| compound | space group | system | functional | remark | result | experimental value |
|---|---|---|---|---|---|---|
| GaAlAs2 | R3m | - | GW (G₀W₀@r2SCAN) | - | theoretical VBM–CBM gap 2.07 eV | - |
| bismuth telluride iodide | P3m1 | neutral H in an interstitial position (H_i), supercell size: 27 atoms | PBE+D3 | - | theoretical maximum gap around the Fermi energy 0.646 eV; theoretical E_LUMO − E_HOMO 0.000 eV | undoped BiTeI (P3m1): optical gap = 0.39 eV (295 K, absorption) |
| TaNiIr2 | P4/mmm | - | DFT-r2SCAN | - | crystallographic density Dx 18.54 g/cc; E_hull (compound itself excluded from the hull) 41 meV per atom; E_coh per atom 7.29 eV/atom; density of states at the Fermi energy 0.39 per eV per atom | - |
| LiAlS4 | P21/c | - | DFT-r2SCAN | - | formation energy -0.87 eV/atom | - |
| Li2LaGaSe4 | I-42m | - | DFT-PBE | - | crystallographic density Dx 4.81 g/cc; E_hull (compound itself excluded from the hull) 35 meV per atom; E_coh per atom 3.87 eV/atom | - |
| Lu3Pt3AlSi2 | P-62m | - | DFT-r2SCAN | - | magnetic moment per atom 0.00 Bohr magnetons per atom | - |
| LaIn3 | Pm-3m | - | PET-OMAD-S (machine-learned potential) | - | V/N 26.0 Å3/atom | - |
| B1 sodium bromide | - | under 1.5 GPa pressure | DFT (LDA) | without LO-TO splitting | maximum zone-center phonon frequency (no LO-TO splitting) 175 cm⁻¹ | NaBr (Fm-3m): highest zone-centre phonon = 135 cm⁻¹ (film, far-infrared transmission) |
| Ac3ZrBi2Sb3 | P63/mcm | - | r2SCAN+rVV10 | - | crystallographic density Dx 9.07 g/cc; E_hull (compound itself excluded from the hull) -29 meV per atom; E_coh per atom 4.61 eV/atom; density of states at the Fermi energy 0.33 per eV per atom | - |
| TaWMoP3 | P3m1 | - | DFT-PBEsol | without LO-TO splitting | maximum zone-center phonon frequency (no LO-TO splitting) 437 cm⁻¹ | - |
| galenobismutite (PbBi2S4) | - | temperature: 300 | Boltzmann equation in r2SCAN+rVV10 | - | average lattice thermal conductivity at 300 K from the Boltzmann transport equation with r2SCAN 0.67 W m-1 K-1; smallest principal value of the lattice thermal conductivity tensor at 300 K from the Boltzmann transport equation with r²SCAN 0.50 W m-1 K-1; lattice thermal conductivity anisotropy ratio κ_max/κ_min at 300 K (BTE, r2SCAN) 1.87; mean phonon Γ/ω (r2SCAN+vdW, 300 K) 7.9 %; wave-like tunneling fraction of the lattice thermal conductivity at 300 K from r2SCAN with van der Waals corrections 50 % | - |
| TiCu2Be3 | P6/mmm | - | DFT-PBEsol | - | V/N 10.6 Å3/atom | - |
| KPt2Si2 | I4/mmm | no spin | DFT-r2SCAN | - | V/N 19.1 Å3/atom | - |
| Rb2Sr(TeO3)2 | P-3 | - | DFT-r2SCAN | - | formation energy -1.79 eV/atom | - |
| AgMo3 | P4/mmm | - | DFT-PBE | - | average vF 3.246 10⁵ m/s | - |
| Li2CrN2 | P-3m1 | - | DFT-r2SCAN | - | crystallographic density Dx 3.74 g/cc; E_hull (compound itself excluded from the hull) 174 meV per atom; E_coh per atom 3.88 eV/atom; density of states at the Fermi energy 0.51 per eV per atom | - |
| delafossite AgScO2 | - | - | DFT-r2SCAN | - | crystallographic density Dx 5.57 g/cc; E_hull (compound itself excluded from the hull) -31 meV per atom; E_coh per atom 5.63 eV/atom | - |
| BaB2O4 | R3c | - | DFT-r2SCAN | - | magnetic moment per atom 0.00 Bohr magnetons per atom | - |
| RaPbW2O8 | C2 | - | DFT-r2SCAN | - | E_hull (compound itself excluded from the hull) 15 meV per atom | - |
| FePtO4 | P2/c | - | DFT-r2SCAN | - | crystallographic density Dx 8.57 g/cc; E_hull (compound itself excluded from the hull) 38 meV per atom; E_coh per atom 4.60 eV/atom; density of states at the Fermi energy 0.20 per eV per atom | - |
| hexagonal diamond Si | P63/mmc | +1% biaxial strain in the (0001) plane | DFT-PBEsol | - | bulk elastic modulus 87 GPa | unstrained Si (Fd-3m): bulk modulus = 98.8 GPa (300 K) |
| K2Li2Mg3H10 | I4/mmm | - | DFT-r2SCAN | - | crystallographic density Dx 1.51 g/cc; E_hull (compound itself excluded from the hull) 9 meV per atom; E_coh per atom 2.32 eV/atom | - |
| CaIn | Pm-3m | - | DFT-r2SCAN | - | formation energy -0.58 eV/atom | - |
| RbLiSn2P2 | P-3m1 | gap: HSE06, wavelength: 589, thickness: 500 | r2SCAN with independent particles and HSE06's gap | - | high-frequency dielectric constant ε∞ in the independent-particle approximation 10.22 | - |